Calculated properties

When Cs3CuBr2F3 (P-1) is calculated with DFT-r2SCAN, the volume is 30.9 Å³/atom.
When YTlTe2 (R-3m) is calculated with DFT (LDA), the volume is 31.7 Å³/atom.
When CsKPd2F6 (Fm-3m) is calculated with r2SCAN+rVV10, the volume is 15.9 Å³/atom.
When tetragonal LaAlGe (I4₁md) is calculated with DFT-r2SCAN, the volume is 23.6 Å³/atom. In experiments on it, the volume is 23.23 Å³/atom (diffraction).
We ran DFT-r2SCAN on infinite-layer CaCuO₂ (at 10 GPa) and found that its volume is 10.9 Å³/atom.
We ran DFT-HSE06 on monoclinic TlCu₃Se₂ (C2/m) and found that its volume is 20.3 Å³/atom.
When KAlF4 (Ima2) is calculated with DFT-r2SCAN, the volume is 13.7 Å³/atom. Measurements on KAlF4 (P4/mbm) find a volume of 13.06 Å³/atom (diffraction).
We ran DFT-r2SCAN on K3CuTe2O9 (Cmcm) and found that its volume is 13.2 Å³/atom.
When SrSm4S5F5 (I4/mmm) is calculated with DFT-r2SCAN, the volume is 17.8 Å³/atom.
When Be2PN3 (Imm2) is calculated with DFT-r2SCAN, the volume is 7.8 Å³/atom.
We ran HSEsol on tetragonal ZnGaBS₄ (I4̄) and found that its volume is 17.5 Å³/atom.
We ran PW91 on rock-salt TiN (at 6 GPa) and found that its volume is 9.4 Å³/atom. As measured, TiN (Fm-3m) at ambient pressure has a volume of 9.49 Å³/atom (diffraction).
When monoclinic ordered Al₀.₇₅In₀.₂₅P₀.₅Sb₀.₅ (Cm) is calculated with DFT-PBE, the volume is 26.5 Å³/atom.
When trigonal TlScS₂ (P3m1) is calculated with r2SCAN+rVV10, the volume is 24.7 Å³/atom.
We ran r2SCAN+rVV10 on PtGeTe (P213) and found that its volume is 20.6 Å³/atom.
We ran DFT-PBEsol on orthorhombic NbIr (Pmma) and found that its volume is 15.6 Å³/atom. When NbIr (P4/mmm) is measured, the volume is 15.67 Å³/atom (diffraction).